DFT results

| Compound | Space group | experimental value | Theory | Result |
|---|---|---|---|---|
| Cr3(P2O7)2 | P-1 | - | harmonic phonons (r2SCAN+U, with PBEsol+U's Born charges) | vibrational contribution to the entropy at T = 298 K from r2SCAN with a Hubbard U correction 298 J/(mol K); phonon heat capacity at 298 K in the harmonic approximation (r2SCAN+U) 330 J/(mol K); r2SCAN+U frequency of the lowest cell-doubling zone-boundary phonon (imaginary modes listed as negative) 54 1/cm; r2SCAN+U top-to-bottom frequency ratio of the first phonon gap (1 if gapless) 1.01; max. phonon frequency at q = 0 (r2SCAN+U, without NAC) 1298 1/cm; r2SCAN+U most negative phonon frequency (0 if no imaginary modes) 0 1/cm |
| orthorhombic CuGeO3 | - | highest zone-centre phonon 890.9 cm⁻¹ (orthorhombic, non-dimerized, single crystal, inelastic neutron scattering) | harmonic phonons (r2SCAN+U+rVV10, with PBEsol+U's Born charges) | vibrational contribution to the entropy at T = 298 K from r2SCAN with a Hubbard U correction 96.5 J/(mol K); phonon heat capacity at 298 K in the harmonic approximation (r2SCAN+U) 90.5 J/(mol K); r2SCAN+U frequency of the lowest cell-doubling zone-boundary phonon (imaginary modes listed as negative) 40 1/cm; r2SCAN+U top-to-bottom frequency ratio of the first phonon gap (1 if gapless) 1.12; max. phonon frequency at q = 0 (r2SCAN+U, without NAC) 865 1/cm; r2SCAN+U most negative phonon frequency (0 if no imaginary modes) 0 1/cm |
| CrMoF6 | No. 148 | - | harmonic phonons (r2SCAN+U, with PBEsol+U's Born charges) | vibrational contribution to the entropy at T = 298 K from r2SCAN with a Hubbard U correction 172.0 J/(mol K); phonon heat capacity at 298 K in the harmonic approximation (r2SCAN+U) 161.6 J/(mol K); r2SCAN+U frequency of the lowest cell-doubling zone-boundary phonon (imaginary modes listed as negative) 84 1/cm; r2SCAN+U top-to-bottom frequency ratio of the first phonon gap (1 if gapless) 1.12; max. phonon frequency at q = 0 (r2SCAN+U, without NAC) 629 1/cm; r2SCAN+U most negative phonon frequency (0 if no imaginary modes) 0 1/cm |
| Li2CrO3 | No. 36 | - | harmonic phonons (r2SCAN+U, with PBEsol+U's Born charges) | vibrational contribution to the entropy at T = 298 K from r2SCAN with a Hubbard U correction 96.0 J/(mol K); phonon heat capacity at 298 K in the harmonic approximation (r2SCAN+U) 108.0 J/(mol K); r2SCAN+U frequency of the lowest cell-doubling zone-boundary phonon (imaginary modes listed as negative) 100 1/cm; r2SCAN+U top-to-bottom frequency ratio of the first phonon gap (1 if gapless) 1.06; max. phonon frequency at q = 0 (r2SCAN+U, without NAC) 831 1/cm; r2SCAN+U most negative phonon frequency (0 if no imaginary modes) 0 1/cm |
| AlTiBO5 | P-1 | - | r2SCAN+U, harmonic | vibrational contribution to the entropy at T = 298 K from r2SCAN with a Hubbard U correction 92.8 J/(mol K); r2SCAN+U frequency of the lowest cell-doubling zone-boundary phonon (imaginary modes listed as negative) 71 1/cm; r2SCAN+U top-to-bottom frequency ratio of the first phonon gap (1 if gapless) 1; max. phonon frequency at q = 0 (r2SCAN+U, without NAC) 1004 1/cm; r2SCAN+U most negative phonon frequency (0 if no imaginary modes) 0 1/cm; softest zone-centre optic mode frequency (r²SCAN+U, negative when imaginary) 91 1/cm |
| Ba3Mn7O10 | Cmcm | - | harmonic phonons (r2SCAN+U, with PBEsol+U's Born charges) | vibrational contribution to the entropy at T = 298 K from r2SCAN with a Hubbard U correction 516 J/(mol K); phonon heat capacity at 298 K in the harmonic approximation (r2SCAN+U) 432 J/(mol K); r2SCAN+U frequency of the lowest cell-doubling zone-boundary phonon (imaginary modes listed as negative) 10 1/cm; r2SCAN+U top-to-bottom frequency ratio of the first phonon gap (1 if gapless) 1; max. phonon frequency at q = 0 (r2SCAN+U, without NAC) 576 1/cm; r2SCAN+U most negative phonon frequency (0 if no imaginary modes) 0 1/cm |
| LiCuO2 | No. 12 | - | r2SCAN+U, harmonic | vibrational contribution to the entropy at T = 298 K from r2SCAN with a Hubbard U correction 69.6 J/(mol K); r2SCAN+U frequency of the lowest cell-doubling zone-boundary phonon (imaginary modes listed as negative) 73 1/cm; r2SCAN+U top-to-bottom frequency ratio of the first phonon gap (1 if gapless) 1.02; max. phonon frequency at q = 0 (r2SCAN+U, without NAC) 668 1/cm; r2SCAN+U most negative phonon frequency (0 if no imaginary modes) 0 1/cm; softest zone-centre optic mode frequency (r²SCAN+U, negative when imaginary) 153 1/cm |
| Sr2HoMoO6 | P21/c | - | harmonic phonons (r2SCAN+U, with PBEsol+U's Born charges) | vibrational contribution to the entropy at T = 298 K from r2SCAN with a Hubbard U correction 240 J/(mol K); phonon heat capacity at 298 K in the harmonic approximation (r2SCAN+U) 205 J/(mol K); r2SCAN+U frequency of the lowest cell-doubling zone-boundary phonon (imaginary modes listed as negative) 58 1/cm; r2SCAN+U top-to-bottom frequency ratio of the first phonon gap (1 if gapless) 1.12; max. phonon frequency at q = 0 (r2SCAN+U, without NAC) 787 1/cm; r2SCAN+U most negative phonon frequency (0 if no imaginary modes) 0 1/cm |
| LiGdUF8 | No. 82 | - | harmonic phonons (r2SCAN+U, with PBEsol+U's Born charges) | vibrational contribution to the entropy at T = 298 K from r2SCAN with a Hubbard U correction 283 J/(mol K); phonon heat capacity at 298 K in the harmonic approximation (r2SCAN+U) 236 J/(mol K); r2SCAN+U frequency of the lowest cell-doubling zone-boundary phonon (imaginary modes listed as negative) 30 1/cm; r2SCAN+U top-to-bottom frequency ratio of the first phonon gap (1 if gapless) 1.06; max. phonon frequency at q = 0 (r2SCAN+U, without NAC) 498 1/cm; softest zone-centre optic mode frequency (r²SCAN+U, negative when imaginary) 105 1/cm |
| Sr3Ti5O12 | No. 230 | - | harmonic phonons (r2SCAN+U, with PBEsol+U's Born charges) | vibrational contribution to the entropy at T = 298 K from r2SCAN with a Hubbard U correction 388 J/(mol K); phonon heat capacity at 298 K in the harmonic approximation (r2SCAN+U) 386 J/(mol K); r2SCAN+U frequency of the lowest cell-doubling zone-boundary phonon (imaginary modes listed as negative) 76 1/cm; r2SCAN+U top-to-bottom frequency ratio of the first phonon gap (1 if gapless) 1.22; max. phonon frequency at q = 0 (r2SCAN+U, without NAC) 816 1/cm; r2SCAN+U most negative phonon frequency (0 if no imaginary modes) 0 1/cm |